Computed values

PET-OMat-S (machine-learned potential) run on ThCu2Sn2 [P4/nmm, tetragonal], biaxially strained by -1% in the (001) plane finished: atomic volume = 20.9 Å3/atom
DFT-r2SCAN run on NaZnN [P4/nmm] finished: density = 4.52 g/cc, ΔE vs. competing phases = 62 meV/atom
DFT-r2SCAN run on LiAlO2 [Pmmn] finished: density = 3.42 g/cc, ΔE vs. competing phases = 29 meV/atom, E_coh = 5.65 eV per atom [measured: LiAlO2 (phase not stated): density 2.55 g/cm³]
PBEsol, harmonic run on CsI2Br [R3m, rhombohedral], element: Cs finished: lowest q = 0 optical phonon frequency ω calculated with PBEsol (imaginary frequencies given as negative) = 33 cm⁻¹, PBEsol maximum zone-center phonon frequency without the nonanalytic term = 153 cm⁻¹, PBEsol-calculated frequency of the lowest-lying cell-doubling phonon (negative for an unstable mode) = 11 cm⁻¹, largest imaginary phonon frequency from PBEsol (shown as negative, 0 if none) = 0 cm⁻¹, ω_max (PBEsol phonons) = 193 cm⁻¹, average phonon frequency (PBEsol) = 63 cm⁻¹
r2SCAN+rVV10 run on YAg2BiSe4 [Imma, orthorhombic] finished: formation energy from the elements = -0.85 eV per atom
DFT-PBEsol run on ordered Mg0.2Zn0.8S0.8Se0.2 [R3m, rhombohedral], +2.4% (0001) biaxial strain, out-of-plane dimension fixed finished: effective mass of electrons = 0.15 m_0
DFT-r2SCAN run on C14 FeBe2 [P63/mmc] finished: bulk modulus B_0 = 154 GPa
MACE-MPA-0 (machine-learned potential) run on TaCoCuAl [P4mm, tetragonal] finished: lowest zone-center optical phonon frequency (negative if imaginary) = 94.63 cm⁻¹
DFT-r2SCAN run on Cs2CoF5 [Fmm2] finished: density = 3.66 g/cc, ΔE vs. competing phases = 69 meV/atom, E_coh = 3.93 eV per atom
DFT-r2SCAN run on Sr2CdP2 [Pmmn, orthorhombic] finished: density = 4.30 g/cc, ΔE vs. competing phases = 52 meV/atom, E_coh = 3.33 eV per atom
DFT-PBE run on CdZnSSe [Pmm2], +0.8% uniaxial strain along [001] (remark: doubtful) finished: static dielectric constant ε_0 = 10.9
DFT-HSE06 run on KLiTiS3 [C2/c] finished: theoretical band gap = 2.04 eV
HSE06 with spin-orbit coupling run on Tl3TaSe4 [I-43m, cubic] finished: theoretical band gap = 2.35 eV
rSCAN run on NaSbSe2 [R-3m, rhombohedral] finished: atomic volume = 25.8 Å3/atom
HSE06+D3 run on KLuZnS3 [Cmcm, orthorhombic] finished: theoretical band gap = 3.59 eV
PET-OMat-S (machine-learned potential) run on WSiC2 [P3m1, trigonal], P = 16 GPa finished: atomic volume = 10.9 Å3/atom
DFT-PBE run on NbMo2 [I4/mmm, tetragonal] finished: lowest zone-center optical phonon frequency (negative if imaginary) = 188.4 cm⁻¹
DFT-r2SCAN run on NaAsS2 [P21, monoclinic] finished: formation energy from the elements = -0.71 eV per atom
PET-OMat-S (machine-learned potential) run on LaB6 [Pm-3m, cubic], P = 2.5 GPa finished: atomic volume = 10.1 Å3/atom [measured: LaB6 (Pm-3m) at ambient pressure: volume 10.26 Å³/atom (diffraction)]
r2SCAN+rVV10 run on K2ZnO2 [Ibam, orthorhombic] finished: magnetic moment = 0.00 Bohr magnetons per atom
r2SCAN+rVV10 run on Li2RhCdIn [R-3m] finished: formation energy from the elements = -0.33 eV per atom
DFT-PBEsol run on AlB2-type TaB2 [P6/mmm, hexagonal], biaxially strained by -3% in the (11-20) plane finished: lowest zone-center optical phonon frequency (negative if imaginary) = 399.2 cm⁻¹, electronic mean free path at T = 300 K = 7.856 nm
DFT-r2SCAN run on Cs2TaSbO6 [C2/m, monoclinic] finished: magnetic moment = 0.00 Bohr magnetons per atom
DFT-r2SCAN run on ZrCoAl [Cmcm, orthorhombic] finished: density = 6.31 g/cc, ΔE vs. competing phases = 86 meV/atom, E_coh = 5.11 eV per atom, total DOS at the Fermi energy = 0.75 per eV per atom